DFT results

* YbNi2As2 (I4/mmm), (100) plane strained biaxially by +2%, remaining dimensions unchanged: DFT (r2SCAN) computed VBM–CBM gap 0.00 eV
* Ag2CdSiS4 (Pmn21): hybrid DFT (HSE06) computed VBM–CBM gap 2.23 eV; vs experiment: band gap = 2.56 eV (powder, diffuse reflectance)
* YOs3B2 (P6/mmm): HSE12s computed VBM–CBM gap 0.00 eV; vs experiment: YOs3B2 (orthorhombic): band gap = 0 eV (a metal, no gap)
* AgAlSTe (I212121): DFT (r2SCAN) computed VBM–CBM gap 1.47 eV
* SmZnPO (R-3m): hybrid DFT (HSE06) (remark: 4f levels left out) computed VBM–CBM gap 2.03 eV
* Tl2MgO4 (Imma): hybrid DFT (HSE06) computed VBM–CBM gap 0.94 eV
* TiRu4Ge3 (Pmmm): hybrid DFT (HSE06) computed VBM–CBM gap 0.00 eV
* åkermanite (Ca2MgSi2O7): BLYP computed VBM–CBM gap 4.54 eV; vs experiment: optical gap = 7.0 eV (roughly, between 10 K and room temperature, from the excitation spectra of Eu²⁺)
* KLiCuPO4 (P32): an optimally tuned hybrid with spin-orbit coupling computed VBM–CBM gap 6.38 eV
* CdMg2S2Se (Imm2): r2SCAN0 computed VBM–CBM gap 3.92 eV
* BaMn(BO3)2 (R-3): hybrid DFT (HSE06) computed VBM–CBM gap 3.43 eV
* Sc3Ti5SbO16 (C2/m): DFT (r2SCAN) computed VBM–CBM gap 0.00 eV
* Sn3As2Te2S4 (R-3m): hybrid DFT (HSE06) computed VBM–CBM gap 0.23 eV
* NaCu2InTiSe4 (P-42m): DFT (r2SCAN) computed VBM–CBM gap 1.08 eV
* C6H16Al2Cl4N2 (P-1), [010] axis strained by +1%, remaining dimensions unchanged: HISS computed VBM–CBM gap 7.71 eV
* HfMoO4 (I41/amd): hybrid DFT (HSE06) computed VBM–CBM gap 3.13 eV
* Al2CrO5 (C2/c): hybrid DFT (HSE06) computed VBM–CBM gap 2.12 eV
* BaLa3 (R-3m): hybrid DFT (HSE06) computed VBM–CBM gap 0.00 eV
* TiPt2Si6 (P-3m1): DFT (r2SCAN) computed VBM–CBM gap 0.00 eV
* CaCuAl (Pnma): DFT (r2SCAN) computed VBM–CBM gap 0.00 eV
* Fr2RbFeF6 (Fm-3m): hybrid DFT (HSE06) computed VBM–CBM gap 5.27 eV
* WPd3 (I4/mmm), +2% uniaxial strain along [110], other dimensions held: HISS computed VBM–CBM gap 0.00 eV
* NdCN2F (Cmcm): DFT (PBEsol) computed VBM–CBM gap 0.25 eV
* TiAg3 (P63/mmc), (0001) plane strained biaxially by +2%, remaining dimensions unchanged: hybrid DFT (HSE06) computed VBM–CBM gap 0.00 eV
* MgRh2Ga (P4/mmm): DFT (r2SCAN) computed VBM–CBM gap 0.00 eV
* CsNa2SbSe4 (I-42m): WC computed VBM–CBM gap 1.50 eV
* Zr4BN3 (Pm-3m): hybrid DFT (HSE06) computed VBM–CBM gap 0.00 eV
* MgZr2Ni9 (P4/mmm): DFT (r2SCAN) computed VBM–CBM gap 0.00 eV
* Nd2AuP3 (Pnma): hybrid DFT (HSE06) (remark: 4f levels left out) computed VBM–CBM gap 0.00 eV
* K3AlP2 (Ibam), biaxial ε_∥ = +2.4%, (001) plane: HLE17 computed VBM–CBM gap 1.64 eV
* ordered TiTa2.5Nb0.5 (I4/mmm): hybrid DFT (HSE06) computed VBM–CBM gap 0.00 eV
* ScTi4Ni4CuGe5 (I-4): hybrid DFT (HSE06) computed VBM–CBM gap 0.67 eV